DFT results

| Formula | Symmetry | Case | Functional | Remark | Result | expt. |
|---|---|---|---|---|---|---|
| Li3In2 | R-3m | - | PBEsol with the coupling to phonons | - | Sommerfeld coefficient γ 3.25 mJ/(mol K²) | - |
| NbTiCN | P3m1 | - | DFT (r2SCAN) | - | lowest optical phonon at the zone centre (negative if imaginary) 138.2 cm⁻¹; resistivity from phonons at 300 K (in the basal plane) 44.53 μΩ cm; resistivity from phonons at 300 K (along c) 38.00 μΩ cm; electron-phonon coupling constant λ 0.585; electrons' mean free path at 300 K 3.301 nm | - |
| C15 CaAl2 | Fd-3m | - | PET-OMAD-S (machine-learned potential) | - | shear modulus (Hill average) 36.46 GPa; Young's modulus (Hill average) 89.37 GPa; elastic constant C11 103.7 GPa; elastic constant C12 29.60 GPa; elastic constant C44 36.06 GPa; Poisson's ratio (Hill average) 0.226 | Young's modulus 85.5 GPa (nanoindentation), C11 97 GPa |
| orthorhombic BaCuScS$_3$ | Cmcm | - | r²SCAN+rVV10 | - | formation energy -1.9 eV per atom | - |
| Fe2Ni | Fm-3m | - | revPBE | - | volume 14 Å³ per atom | - |
| CaCu2O4 | I41/a | - | DFT (r2SCAN) | - | formation energy -1.5 eV per atom | - |
| B2 YZn | - | - | DFT (LDA) | - | density of states within about 0.2 eV of the Fermi level 1.179 states/eV per atom; mean Fermi velocity 2.745 10⁵ m/s | - |
| LaPt2Si | Cmcm | - | DFT (r2SCAN) | - | density 11.57 g/cm³; energy above competing phases -30 meV/atom; cohesive energy 6.22 eV/atom; states at Fermi level 0.57 per eV per atom | - |
| theta-TaN | P-6m2 | +4.5% uniaxial strain along [0001], other dimensions held | DFT-PBE | - | calculated band gap 0.0 eV | unstrained TaN (ε, hexagonal B35): band gap 0 eV (a metal, no gap) |
| hexagonal germanium(II) telluride (GeTe) | P6$_3$mc | - | r²SCAN+rVV10 | - | formation energy 0.0 eV per atom | GeTe (R3m): formation enthalpy -7.8 kcal/mol (298 K) |
| ZrSi2-type LuGe$_2$ | - | - | r²SCAN, for the best-conducting or the mean polarisation | - | energy of the lowest plasmon for the best-conducting or the mean polarisation 16.43 eV | - |
| trigonal TaVC | P3m1 | (11$\bar{2}$0) surface, t$_{film}$ = 4.5 Å | DFT-PBE | - | work function 3.7 eV | - |
| rhombohedral cesium hexafluorobromate(V) (CsBrF$_6$) | R$\bar{3}$ | - | r²SCAN, of the electrons alone, at long wavelengths | - | refractive index 1.541; birefringence 0.019 | - |
| layered lithium cobalt dioxide | - | - | DFT-PBEsol | - | lowest optical phonon at the zone centre (negative if imaginary) 241.9 cm⁻¹; mean lattice thermal conductivity at 300 K 28.29 W/(m K); lattice thermal conductivity across the c axis at 300 K 38.64 W/(m K); lattice thermal conductivity along the c axis at 300 K 7.601 W/(m K); mean lattice thermal conductivity at 300 K with a single isotope of each element 28.77 W/(m K) | thermal conductivity 4 W/(m K) (polycrystal, 280 K, steady-state) |
| Rb2KUF6 | P21/c | - | DFT (r2SCAN) | the magnetic order is undecided | largest atomic moment 2.47 μB; magnetisation 0.17 T | - |
| K3Na5S4 | P-43m | - | r²SCAN+D4 | - | calculated band gap 2.9 eV | - |
| monoclinic ordered SnS$_{1.5}$Se$_{0.5}$ | Cm | two-dimensional crystal, 1-layer | PET-MAD-S 1.6+D3(BJ) (machine-learned potential) | - | cleavage energy 0.3 J/m² | - |
| tetragonal zinc aluminum sulfide (ZnAl$_2$S$_4$) | I$\bar{4}$ | - | r²SCAN+rVV10 | - | formation energy -1.2 eV per atom | - |
| monoclinic Nb$_2$Br$_7$F$_3$ | C2 | start: r²SCAN | GW (G₀W₀@r²SCAN) | - | calculated band gap 3.7 eV | - |
| monoclinic ordered In$_{0.75}$Ga$_{0.25}$Br | Pm | - | r²SCAN+rVV10 | - | magnetic moment 0.0 μB per atom | - |
| monoclinic Na$_3$Ni$_2$O$_5$ | P2$_1$/m | - | r²SCAN+U | the magnetic order is undecided | magnetic moment 0.1 μB per atom | - |
| triclinic LuHf$_2$TaO$_8$ | P1 | - | DFT (r2SCAN) | - | calculated least direct gap 4.39 eV | - |
| tetragonal Ra$_2$VSi$_2$O$_7$Cl | P4bm | - | r²SCAN+U | - | largest atomic moment 1.53 μB; magnetisation 0.00 T; lead of parallel spins over the best other order -2 meV per magnetic atom | - |
| breithauptite (nickel monoantimonide) | - | - | DFT (r2SCAN) | - | density of states within about 0.2 eV of the Fermi level 0.454 states/eV per atom; mean Fermi velocity 6.545 10⁵ m/s | - |